## Y0.5Sc0.5S in No. 225, randomly mixed alloy
r2SCAN results
mean nearest-neighbour Sc–S distance: 2.65 Å
mean nearest-neighbour Y–S distance: 2.73 Å

## Ca2Rh3Si in No. 194
r2SCAN results
free-carrier plasma frequency: 3.91 eV
root-mean-square Fermi velocity: 3.81 ×10⁵ m/s
λ × ρ0: 13.4 ×10⁻¹⁶ Ω m²
ωp,min: 3.08 eV
plasma frequency along the direction where it is highest: 5.17 eV
ρλ along the most favorable axis: 8.18 ×10⁻¹⁶ Ω m²

## Mo3NPt in No. 221
r2SCAN results
R at λ = 450 nm: 68 %
R at λ = 550 nm: 57 %
R at λ = 633 nm: 54 %
R at λ = 650 nm: 56 %

## CrF6In2 in No. 2
r²SCAN+U results
vibrational Helmholtz free energy at 50 K: 44 meV atom⁻¹
vibrational Helmholtz free energy at 100 K: 41 meV atom⁻¹
vibrational Helmholtz free energy at 200 K: 26 meV atom⁻¹
vibrational Helmholtz free energy at 298 K: 1 meV atom⁻¹
vibrational Helmholtz free energy at 600 K: -115 meV atom⁻¹
vibrational Helmholtz free energy at 1000 K: -326 meV atom⁻¹

## NbO4Sb in No. 8
HSE06 results
calculated minimum direct energy gap: 4.31 eV
calculated energy gap including spin-orbit interaction: 3.57 eV
calculated minimum direct band gap with spin-orbit coupling: 4.31 eV
observed: NbO4Sb (Pna21): band gap 3.1 eV (powder, diffuse reflectance); NbO4Sb (Pna21): band gap 3.1 eV (powder)

## AgSbSr in No. 194
PBEsol results
remark: without LO-TO splitting
highest Γ-point phonon frequency: 163 1/cm

## SrSi/Si(111) Schottky contact
r2SCAN results
interface energy: 0.49 J m⁻²

## cubic scandium oxide, interstitial Si atom
r²SCAN with HSE06 band edges results
photoluminescence linewidth at 300 K for recombination of a valence-band hole with the defect in charge state 0: 0.63 eV

## Ga2Ra in No. 191
r2SCAN results
DOS at EF: 0.61 per eV per atom

## lanthanum tantalum oxynitride (LaTaON2) in No. 14
r2SCAN results
wavenumber ν̃ of the most intense IR line: 77 1/cm
IR intensity of the most intense mode: 2378 km/mol
sum of infrared (IR) band intensities: 14214 km/mol
ωLO,max: 940 1/cm

## IrPt3S8 in No. 166
r²SCAN+rVV10 results
calculated electronic band gap: 0.00 eV

## interfacial sulfur impurity on silicon lattice sites, TiN(001) on Si(001), 1.35×10¹⁴ atoms/cm²
HSE06 results
remark: a lone dopant may differ; an idealized interface; the same calculation in r2SCAN failed its lab check
energy change on moving the impurity from the main interface site to a substitutional site in the silicon interior: 3.41 eV
E(Si site, 3rd atomic layer of Si) − E(main interface site): 1.95 eV
energy change on moving the impurity from the main interface site to a substitutional site in the first silicon atomic layer: 0.00 eV

## BaMnO3 in P63mc, on the r2SCAN+U structure
PBEsol results
remark: on the structure from r²SCAN+U
electronic part of the relative permittivity (εel): 5.89

## AsFHg2O4 in No. 15, Co-for-Hg substitution, crystallographic site 8f, atomic coordinates (0.15, 0.39, 0.84)
r²SCAN with HSE06 band edges results
ZPL (h⁺ capture at q = 0): 1.39 eV
reorganization energy for hole capture by the q = 0 defect: 0.66 eV
average phonon energy for hole capture in charge state 0: 58 meV
lower bound to the Huang-Rhys S factor for hole capture at a centre in charge state 0: 11.4
classical barrier height Eb for nonradiative h⁺ capture at q = 0: 0.20 eV
peak emission energy Eem for hole capture at charge 0 (if radiative): 0.73 eV

## Cl2F2Pu in No. 65
r²SCAN+rVV10 shifted to the HSE06 gap results
zero-frequency electronic refractive index: 1.81
electronic part of the relative permittivity (εel): 3.27
refractive index at 589 nm: 1.85
Δn (long-wavelength limit): 0.176
birefringence (λ = 589 nm): 0.215
Abbe number Vd: 22

## Y2Ni15Ru2 in R-3m
r2SCAN results
E_form: -0.15 eV/atom